First-principles data

CaGdOsH6 [#216], element: H | a learned potential, harmonic, on a structure that the potential relaxed and DFT didn't | edge ratio ν_high/ν_low of the lowest-lying vibrational band gap predicted by an ML potential (1 for a gapless spectrum) 1.59 | vibrational zero-point energy calculated with a machine learning force field 142.3 meV/atom | vibrational entropy at 298 K by a learned potential 130.5 J/(mol K) | centroid of the H partial VDOS from a machine-learned force field (MLFF) 1079 cm^-1 | rms displacement of H along one axis at 298 K from a machine-learned potential 0.153 Å
In3AlP4 [P3m1] | PET-OMAD-S (machine-learned potential) | min. optical phonon freq. at Γ (imag. as negative) 44.10 cm^-1 | mean coefficient of linear thermal expansion at T = 300 K 4.657 10⁻⁶/K | α⊥c(300 K) 7.137 10⁻⁶/K | CTE ∥ c at 300 K -0.304 10⁻⁶/K | macroscopic Grüneisen parameter at 300 K 0.627 | isobaric heat capacity Cp at T = 300 K 178.24 J/(mol K)
rock-salt cesium fluoride (CsF) | GGA-PBEsol | mean coefficient of linear thermal expansion at T = 300 K 35.09 10⁻⁶/K | macroscopic Grüneisen parameter at 300 K 1.790 | isobaric heat capacity Cp at T = 300 K 51.36 J/(mol K) | S_298.15 92.56 J/(mol K); vs experiment: linear thermal expansion coefficient = 32 10⁻⁶/K (NaCl type), Grüneisen parameter = 1.49 (298.15 K, thermodynamic), heat capacity = 51.1 J/(mol K) (298 K), standard entropy = 92.8 J/(mol K) (298 K)
MgCdSe2 [#156] | GGA-PBEsol | min. optical phonon freq. at Γ (imag. as negative) 40.50 cm^-1 | mean coefficient of linear thermal expansion at T = 300 K 3.511 10⁻⁶/K | α⊥c(300 K) 4.408 10⁻⁶/K | CTE ∥ c at 300 K 1.717 10⁻⁶/K | macroscopic Grüneisen parameter at 300 K 0.364 | isobaric heat capacity Cp at T = 300 K 94.32 J/(mol K)
C15 LaNi2 [#227] | GGA-PBEsol | min. optical phonon freq. at Γ (imag. as negative) 104.0 cm^-1 | mean coefficient of linear thermal expansion at T = 300 K 14.34 10⁻⁶/K | macroscopic Grüneisen parameter at 300 K 1.948 | isobaric heat capacity Cp at T = 300 K 75.15 J/(mol K) | S_298.15 116.94 J/(mol K); vs experiment: LaNi2 (phase not stated): heat capacity = 77.06 J/(mol K) (298.15 K), standard entropy = 121.95 J/(mol K) (298.15 K, heat capacity integration)
Y2CdHg [#123] | GGA-PBEsol | mean coefficient of linear thermal expansion at T = 300 K 13.33 10⁻⁶/K | macroscopic Grüneisen parameter at 300 K 1.642 | isobaric heat capacity Cp at T = 300 K 102.64 J/(mol K) | S_298.15 192.44 J/(mol K)
ZrPd2Si2 [#139] | PET-OMAD-S (machine-learned potential) | min. optical phonon freq. at Γ (imag. as negative) 105.9 cm^-1 | mean coefficient of linear thermal expansion at T = 300 K 10.01 10⁻⁶/K | macroscopic Grüneisen parameter at 300 K 2.075 | isobaric heat capacity Cp at T = 300 K 113.90 J/(mol K) | S_298.15 145.95 J/(mol K)
HfNb3C4 [#221] | GGA-PBEsol | mean coefficient of linear thermal expansion at T = 300 K 5.416 10⁻⁶/K | macroscopic Grüneisen parameter at 300 K 1.811 | isobaric heat capacity Cp at T = 300 K 149.76 J/(mol K) | S_298.15 139.68 J/(mol K)
InSeI (indium selenoiodide) [#156] | a learned potential, harmonic, at constant volume, on a structure that the potential relaxed and DFT didn't | harmonic heat capacity at 298 K by a learned potential 72.6 J/(mol K)
Y2S [#129] | PBEsol, harmonic | ratio of upper to lower edge frequency of the lowest phonon band gap (PBEsol, 1 if no gap) 1.78 | phonon zero-point energy (ZPE) with the PBEsol functional 32.3 meV/atom | harmonic lattice entropy at 298 K from PBEsol phonons 102.0 J/(mol K) | isochoric heat capacity at T = 298 K from harmonic lattice dynamics (DFT-PBEsol) 69.6 J/(mol K)
B2AlN3 [P3m1] | PET-OMAD-S (machine-learned potential) | min. optical phonon freq. at Γ (imag. as negative) 232.4 cm^-1 | mean coefficient of linear thermal expansion at T = 300 K 2.794 10⁻⁶/K | α⊥c(300 K) 3.497 10⁻⁶/K | CTE ∥ c at 300 K 1.388 10⁻⁶/K | macroscopic Grüneisen parameter at 300 K 0.900 | isobaric heat capacity Cp at T = 300 K 70.02 J/(mol K)
CoO2 [Pbcn], double counting: following, kelvin: 600 | PBEsol+DMFT at 600 K | relative DMFT spectral weight of the magnetic ions at the poorer gap edge (taken as 0 for no gap or a gap set by a wide band) 0.0 % | electronic heat capacity coefficient by DMFT 17.1 mJ/(mol K²)